DFT results

r2SCAN+rVV10 shifted to the HSE06 gap run on CaSn2Te3 (P-3m1) finished: calculated onset above band gap = 0.22 eV, onset of direct absorption at 10 per μm = 1.68 eV, direct absorption at 589 nm = 32 per μm, efficiency of an ideal solar cell 0.5 μm thick by direct absorption = 25.1 %
r²SCAN run on RhCu₂Zn₃ (No. 65) finished: unscreened plasma energy of free electrons = 5.82 eV, least unscreened plasma energy over polarisations = 5.38 eV, lowest plasmon = 12.67 eV, plasmonic quality −ε1/ε2 at 633 nm = 0.92, sunlight absorbed by an opaque piece = 30 %, daylight through a 10 nm film = 33 %
r²SCAN run on LaYZn₂Ga₂ (No. 156) finished: interband ε2 (3 eV) = 13, interband ε2 (5 eV) = 9.4
r²SCAN run on RuTi (No. 166) finished: volume = 14.5 Å³/atom [measured: RuTi (Pm-3m): volume 14.47 Å³/atom (diffraction)]
r2SCAN+rVV10 run on C₆H₄BO₂Br (No. 15) finished: volume = 11.5 Å³/atom [measured: volume 12.09 Å³/atom (120 K, diffraction)]
PBEsol run on Sc₂NiZn (No. 225) finished: resistivity at 300 K = 28.6 μΩ cm
r²SCAN run on BaAu₂Al₂ (No. 139) finished: mean Bader basin volume (Ba) = 26.1 Å³, mean Bader basin volume (Au) = 30.9 Å³, mean Bader basin volume (Al) = 14.8 Å³
r²SCAN run on Y3Cu2Al9 (Immm) finished: formation energy = -0.46 eV/atom
r²SCAN run on YPt₂Ge₃ (No. 12) finished: unscreened plasma energy of free electrons = 3.52 eV, least unscreened plasma energy over polarisations = 2.34 eV, lowest plasmon = 17.52 eV, sunlight absorbed by an opaque piece = 42 %, daylight through a 10 nm film = 19 %, width of hyperbolic range = 0.00 eV
r2SCAN+rVV10 run on rhombohedral KLaTe₂(01-12) with a rhombohedral AgScO₂(01-12) overlayer finished: work of separation = 0.72 J/m², shortest distance across = 2.18 Å, interface dipole = -1.20 eV
r²SCAN run on MgRh₃(SO₄)₆ (No. 146) finished: plasma frequency = 0.35 eV, rms Fermi velocity = 0.40 ×10⁵ m/s, resistivity times mean free path = 178 ×10⁻¹⁶ Ω m², lowest plasma frequency = 0.32 eV, highest plasma frequency = 0.36 eV, resistivity times mean free path along best axis = 166 ×10⁻¹⁶ Ω m²
HSE06 run on Na₂BaSnTe₄ (No. 121) finished: calculated band gap = 1.64 eV
r²SCAN run on Sc6C3P (P21/m) finished: largest spin moment within a sphere = 0.08 μB
r²SCAN run on silicon-nitrogen glass (47 at.% Si and 53 at.% N, 2.884 g/cc) (remark: a learned potential made the glass) finished: static dielectric constant = 9.610
r2SCAN+D3(BJ) run on Kr (krypton) (No. 229) (remark: doubtful) finished: hole mass (harmonic mean over directions) = 2.153 m_e
HSE06 with spin–orbit coupling run on LaSc₃S₆ (No. 11) finished: undoped carriers of each sign (900 K) = 7.9e+15 per cm³